We ran DFT (r2SCAN) on Hg11 K3 (No. 71) and found that its heat of formation is -0.2 eV per atom.
When Li2Eu2Hg (P4/mbm) is calculated with PBE+U, the heat of formation is -0.1 eV per atom.
We ran DFT-PBEsol on CuAu-ordered InGaP<sub>2</sub> and found that its heat of formation is -0.3 eV per atom.
We ran DFT (LDA) on Al1 Re1 Si1 (No. 129) and found that its heat of formation is -0.5 eV per atom.
When Ni3 S2 Sc2 (No. 166) is calculated with DFT-PBE, the heat of formation is -0.8 eV per atom.
When Au1 I4 Li1 (No. 14) is calculated with r2SCAN+rVV10, the heat of formation is -0.5 eV per atom.
When Ga1 In1 Sb2 (No. 21) is calculated with DFT (r2SCAN), the heat of formation is 0.0 eV per atom.
We ran r2SCAN+rVV10 on As1 Cs1 Mn2 S1 (No. 123) and found that its heat of formation is -1.0 eV per atom.
We ran DFT (r2SCAN) on antifluorite potassium monoxide and found that its heat of formation is -1.2 eV per atom. Experimentally, K2O (Fm-3m) has a formation enthalpy of -363.3 kJ/mol, or -1.255 eV/atom (298 K, Kubaschewski thermochemical tables).
When Cl2 F4 N2 O4 (No. 1) is calculated with PBE+D3, the heat of formation is -0.5 eV per atom.
When Mg4HfAl3B4 (P3m1) is calculated with DFT (r2SCAN), the heat of formation is -0.3 eV per atom.
When Cr1 K1 Na2 O4 (No. 121) is calculated with r2SCAN+U, the heat of formation is -2.0 eV per atom.
When As1 Sc1 Tc2 (No. 63) is calculated with DFT (r2SCAN), the heat of formation is -0.4 eV per atom.
We ran DFT-PBE on CrTiO3 (R3c) and found that its heat of formation is -2.4 eV per atom.
We ran DFT (r2SCAN) on Ca1 O6 W2 (No. 123) and found that its heat of formation is -2.5 eV per atom.
We ran r2SCAN+rVV10 on Cs1 O2 Sc1 (No. 122) and found that its heat of formation is -3.0 eV per atom.